Q: What does HSEsol give for Cd substituting for Pt in L11 PtCu (R-3m) (25% Cd)?
A: The density of states within about 0.4 eV of the Fermi level is 0.307 states/eV per atom.

Task: estimate the PET-MAD-S 1.6 (machine-learned potential) result for a sheet of CdCl2.
Answer: formation energy -1.37 eV/atom

Q: What does r²SCAN give for Rh₅HfY₂B₂ (P4/mbm)?
A: The field gradient Vzz (B) is -0.27 ×10²¹ V/m², the field gradient's asymmetry (B) is 0.25, the quadrupole coupling size (B) is 0.266 MHz and the highest NQR line (B) is 0.135 MHz.

Q: What does r²SCAN give for Zr₇Al₂MgN₁₁ (Cm)?
A: The formation energy is -1.73 eV/atom.

Q: What does r²SCAN give for In₆Ni₄Sr (I4̄2m)?
A: The field gradient Vzz (Sr) is 5.09 ×10²¹ V/m², the field gradient's asymmetry (Sr) is 0.00, the quadrupole coupling size (Sr) is 37.5 MHz, the highest NQR line (Sr) is 6.25 MHz, the field gradient Vzz (Ni) is -2.26 ×10²¹ V/m² and the field gradient's asymmetry (Ni) is 0.45.

Q: What does r²SCAN give for AlW₆V₂ (C2/m)?
A: The states at the Fermi level per eV per atom of its element (V 3d) is 1.10, the states at the Fermi level per eV per atom of its element (W 5d) is 0.48 and the states at the Fermi level per eV per atom of its element (Al 3p) is 0.30.

Task: estimate the r2SCAN and PBEsol+U result for Ba3NiON2 (P4/mmm).
Answer: static dielectric constant 40.5

Q: What does r2SCAN with HSE06 band edges give for the Sc₃In/N-terminated diamond(110) interface (remark: this method failed its lab check)?
A: The electron barrier is 2.27 eV and the hole barrier is 3.02 eV.

Task: estimate the r²SCAN result for MgPtBi (F-43m).
Answer: states at the Fermi level per eV per atom of its element (Pt 5d) 0.25, states at the Fermi level per eV per atom of its element (Bi 6s) 0.017 and states at the Fermi level per eV per atom of its element (Bi 6p) 0.63

Q: What does r²SCAN give for BiPt₂BaAs (P2₁/m)?
A: The electrons per atom (filled shells, Bi 6p) is 3.4, the band centre from the Fermi level (filled shells, Bi 6p) is -3.32 eV, the electrons per atom (filled shells, As 4s) is 1.7, the band centre from the Fermi level (filled shells, As 4s) is -11.58 eV, the electrons per atom (filled shells, As 4p) is 3.8 and the band centre from the Fermi level (filled shells, As 4p) is -3.83 eV.

Q: What does r2SCAN+rVV10 give for a PtTeSe/WSSe heterobilayer?
A: The binding energy is 16.3 meV/Å², the spacing is 3.47 Å and the interface dipole is 0.150 eV.

Task: estimate the r²SCAN result for GaIn₂Co₂ (Immm).
Answer: site moments (Co) 1.29 μB, site moments (In) -0.03 μB and site moments (Ga) -0.05 μB

Task: estimate the r2SCAN + SOC result for scandium sesquiselenide (Sc₂Se₃) (C2/m) (remark: The undoped crystal's own electrons and holes change the coefficient by 10 μV/K or more up to 10¹⁸ per cm³ at 900 K, and the second set's often at heavier doping and lower temperature too. Those values hang on the gap, and on giving electrons and holes the same relaxation time. r2SCAN usually makes a gap too narrow. HSE06 gives these bands a gap of 1.24 eV).
Answer: undoped Seebeck coefficient (600 K) -51 μV/K and undoped Seebeck coefficient (900 K) -48 μV/K

Task: estimate the r²SCAN result for Heusler InCu₂Ce.
Answer: bulk modulus 80 GPa
Experimentally, it has a bulk modulus of 97 GPa (295 K, powder X-ray diffraction under pressure).

Q: What does r²SCAN give for Zn₂Pt₄ZrHf (P4/mmm)?
A: The states at the Fermi level per eV per atom of its element (Hf 5d) is 0.14, the states at the Fermi level per eV per atom of its element (Zr 4d) is 0.26, the states at the Fermi level per eV per atom of its element (Pt 5d) is 0.070 and the states at the Fermi level per eV per atom of its element (Zn 3d) is 0.002.

Task: estimate the r²SCAN result for BaZnB2O5 (C2).
Answer: lattice thermal conductivity in its best direction at 300 K by the Boltzmann equation in r2SCAN 4.44 W/(m K)

Q: What does rMS-RPBEl give for CoPd₃ (P6₃/mmc)?
A: The density of states within about 0.2 eV of the Fermi level is 1.128 states/eV per atom, the spin polarisation near the Fermi level is -67.22 % and the largest spin moment on one atom is 2.268 μB.
Measurements on CoPd3 (phase not stated) find an ordered moment of 2 μB (for Co, neutron diffraction).

Q: What does HSE give for Zr₂CoS₄ (Cm)?
A: The calculated least direct gap is 0.99 eV.

Q: What does rVV10 give for La2SeF2Cl2 (R-3m) (-2.4% uniaxial strain along [1-100])?
A: The lowest optical phonon at the zone centre (negative if imaginary) is 53.77 cm⁻¹.

Task: estimate the r²SCAN result for Co₂ScB₂C (I4/mmm).
Answer: mean Bader basin volume (Sc) 9.8 Å³, mean Bader basin volume (Co) 11.3 Å³, mean Bader basin volume (B) 6.6 Å³ and mean Bader basin volume (C) 14.2 Å³

Q: What does AMSET without the carriers' screening of phonons (r2SCAN's bands fitted to HSE06's, with spin-orbit coupling) give for kesterite ZnCu₂SiTe₄ (temperature: 600, bands: hse06, carriers: electrons, doping: 19)?
A: The rate at which polar phonons scatter electrons in the pure crystal at 600 K is 29.9 per ps and the Seebeck coefficient with 10¹⁹ electrons per cm³ at 600 K by AMSET is -304 μV/K.

Task: estimate the r2SCAN+U result for nickel metasilicate (NiSiO₃) (C2/c) (temperature: 300 K).
Answer: frequency below which heat is carried (50%) 83 cm-1 and frequency below which heat is carried (90%) 284 cm-1

Q: What does r2SCAN+rVV10 give for a-Ge₀.₄₁S₀.₅₉ (remark: a learned potential made the glass)?
A: The mean Born charge (Ge) is 2.39 e and the mean Born charge (S) is -1.66 e.

Task: estimate the r2SCAN+U result for a (010)-oriented CrSnP₂O₈ surface (P2₁/m) (terminated by 2 O over CrSnP₂O₄, from the bulk band edges).
Answer: surface electron affinity 5.19 eV